Simulation summary

At the r2SCAN level, RePdP6 (space group C2/m) shows a density of 5.89 g/cm³, an energy above competing phases of 139 meV/atom, a cohesive energy of 4.29 eV/atom and a states at Fermi level of 0.49 per eV per atom. According to PET-OMAD-S (machine-learned potential), ScAuGe (space group No. 186) (+0.5% isotropic strain within the (0001) plane) has an energy relative to the unstrained cell of 0.789 meV/atom and a mean in-plane stress, positive in tension of 1.383 GPa. At the PBE+D3(BJ) level, AlOF (space group Pmmn) shows a static dielectric constant of 6. At the PBEsol level, bcc V (-0.75% isotropic strain within the (110) plane) shows a density of states within about 0.2 eV of the Fermi level of 1.699 states/eV per atom, a mean Fermi velocity of 4.107 10⁵ m/s, a Drude plasma energy (mean over directions) of 8.486 eV, a resistivity times mean free path, ρλ (mean over directions) of 3.323 10⁻¹⁶ Ω m², an energy relative to the unstrained cell of 0.795 meV/atom and a mean in-plane stress, positive in tension of -1.376 GPa. In the lab, unstrained V (Im-3m) shows a plasma energy of 5.16 eV (Drude fit by eye to infrared optical constants).